{"formula": "V2Rh3Pt4", "sg": "C2/m", "xc": "r²SCAN", "maximum ρλ over the transport axes [×10⁻¹⁶ Ω m²]": 15.7, "current spin polarization [%]": 18}
{"formula": "triclinic Cu2Nb2O7", "sg": "P-1", "xc": "Boltzmann equation in r2SCAN+U", "relative contribution of phonon coherences to the lattice thermal conductivity at 300 K (BTE, r2SCAN+U) [%]": 29.78, "mean phonon Γ/ω at 300 K (r2SCAN+U BTE) [%]": 4.00}
{"formula": "Cu2MoSe4", "sg": "I-42m", "case": "at 600 K", "xc": "r2SCAN+rVV10", "size of cubic forces relative to harmonic forces in per cent for classical thermal motion": 25, "percentage share of four-phonon interactions in the scattering of heat-conducting phonons": 20, "percent of lattice heat conduction due to interband phonon tunneling": 5}
{"formula": "rhombohedral NaAg2AlF6", "sg": "R-3", "case": "Pb_Na center, site fraction 1/4", "xc": "HSE06", "calculated largest Eg near the Fermi energy [eV]": 4.297, "calculated E_gap (HOMO-LUMO) [eV]": 0.000}
{"formula": "BaAs2", "sg": "Pc", "xc": "r2SCAN+rVV10 and r2SCAN", "electron Fröhlich coupling constant": 0.962, "binding energy of the electron polaron [meV]": 13, "polaronic electron mass [m₀]": 0.87, "averaged LO-phonon energy ELO [meV]": 13}
{"formula": "cubic FeIn4", "sg": "Im-3m", "xc": "optB88-vdW", "net magnetization [μ_B/atom]": 0.4}
{"formula": "spinel tin nitride", "case": "Va_N center", "xc": "r2SCAN with HSE06 band edges", "ε(3+/2+) − Ev [eV]": 0.58, "Ec − ε(3+/2+) [eV]": 1.05, "ε(2+/+) − Ev [eV]": 0.75, "Ec − ε(2+/+) [eV]": 0.89, "Ec − ε(+/0) [eV]": 0.01}
{"formula": "monoclinic Ba3Ag2Te4", "sg": "C2/m", "xc": "r2SCAN+rVV10", "distance to the convex hull [meV per atom]": 32, "atomisation energy per atom [eV atom⁻¹]": 3.98, "theoretical density [g/cc]": 6.09, "DFT+SOC formation energy [eV atom⁻¹]": -1.410}
{"formula": "monoclinic Ca2La3Rh2", "sg": "C2/m", "xc": "r²SCAN", "per-atom electron population of the occupied La(5d) states": 2.3, "occupied La 5d band centre relative to EF [eV]": -1.70, "per-atom electron population of the occupied La(4f) states": 0.2, "occupied La 4f band centre relative to EF [eV]": -1.92, "per-atom electron population of the occupied Rh(4d) states": 8.5, "occupied Rh 4d band centre relative to EF [eV]": -2.44}
{"formula": "monoclinic Sr2Ca3Ir2", "sg": "C2/m", "xc": "PET-OMat-S (machine-learned potential)", "incompressibility [GPa]": 33}
{"formula": "monoclinic NiMnP2O7", "sg": "C2", "xc": "r2SCAN+U", "shortest P–O distance [angstrom]": 1.51, "shortest Ni–O distance [angstrom]": 2.06, "shortest Mn–O distance [angstrom]": 2.12}
{"formula": "Pt2Au", "sg": "P-3m1", "xc": "r²SCAN", "remark": "metallic, and in good metals electrons carry most of the heat", "κe (Wiedemann–Franz, 300 K) [W/(m K)]": 70, "Pugh ratio (K/G)": 5.16, "longitudinal sound velocity [km/s]": 3.76, "shear wave velocity [km/s]": 1.48, "mean sound velocity vm [km/s]": 1.67, "Debye temperature [K]": 198, "minimum lattice thermal conductivity [W/(m K)]": 0.59}
{"formula": "tetragonal ordered Ga0.75Al0.25P (001)", "sg": "I-42m", "xc": "r2SCAN+rVV10", "surface energy per unit area [J/m2]": 1.4}
{"formula": "H-terminated diamond (111)/C49-TiSi2 interface", "xc": "r2SCAN with HSE06 band edges", "remark": "this method failed its lab check", "n-type Schottky barrier [eV]": 4.81, "p-type Schottky barrier [eV]": 0.48}
{"formula": "CsRbPdSe2", "sg": "C2/m", "case": "C2/m order with 36% unlike pairs", "xc": "r2SCAN+SOC", "remark": "doubtful: it includes the strain energy of another functional's geometry", "E_form [eV atom⁻¹]": -1.1}
{"formula": "monoclinic TiGe2O6", "sg": "C2/c", "xc": "HSE06", "calculated energy gap [eV]": 5.2}
{"formula": "trigonal BiGeTe3", "sg": "P-31m", "xc": "r2SCAN+rVV10 shifted to the HSE06 gap", "no(589 nm)": 5.43, "refractive index for 589 nm light polarised parallel to the c-axis": 4.40}
{"formula": "monoclinic CsPb3Cl7", "sg": "C2/m", "xc": "r2SCAN+rVV10 shifted to the HSE06 gap", "refractive index at 589 nm for light polarized at 35° to a": 2.07, "refractive index (589 nm, 50° from c)": 2.09, "refractive index nb at 589 nm": 2.16}
{"formula": "Zr2Au", "sg": "C2/m", "xc": "HSE06", "cell volume per atom [Å³ per atom]": 21, "observed": "Zr2Au (I4/mmm): volume 20.52 Å³/atom (diffraction)"}
{"formula": "monoclinic Na9GdSi4S12", "sg": "C2", "xc": "r²SCAN", "electron density-of-states effective mass [m₀]": 25, "conduction band effective density of states Nc at 300 K [cm⁻³]": 3.1e+21, "energy offset of the next same-spin conduction band [eV]": 0.01, "separation between the spin-up and spin-down conduction band minima [eV]": 0.47, "effective mass of holes [m₀]": 4.2, "hole DOS effective mass [m₀]": 5.2}
{"formula": "SnAs", "sg": "I4mm", "xc": "r2SCAN+rVV10", "rigidity modulus [GPa]": 35.9, "Young's modulus E [GPa]": 90.0, "Poisson's ratio": 0.25, "theoretical density [g/cc]": 6.55, "bulk modulus under hydrostatic loading [GPa]": 56.1, "universal elastic anisotropy (AU)": 1.6}
{"formula": "rhombohedral KHoS2", "sg": "R-3m", "xc": "r2SCAN+rVV10", "in-plane (ab) electron effective mass [m₀]": 0.48, "me*[001] [m₀]": 0.70}
{"formula": "Cu2GaAlSe4", "sg": "I-4", "xc": "r²SCAN", "electron Fröhlich coupling constant": 0.183, "binding energy of the electron polaron [meV]": 6.3, "polaronic electron mass [m₀]": 0.13, "Frohlich coupling strength for holes": 0.387, "binding energy of the hole polaron [meV]": 13, "averaged LO-phonon energy ELO [meV]": 34}
{"formula": "trigonal Pt2AgGa2", "sg": "P-3m1", "xc": "PBEsol", "remark": "without LO-TO splitting", "highest-frequency Γ mode without LO–TO splitting [cm^-1]": 212}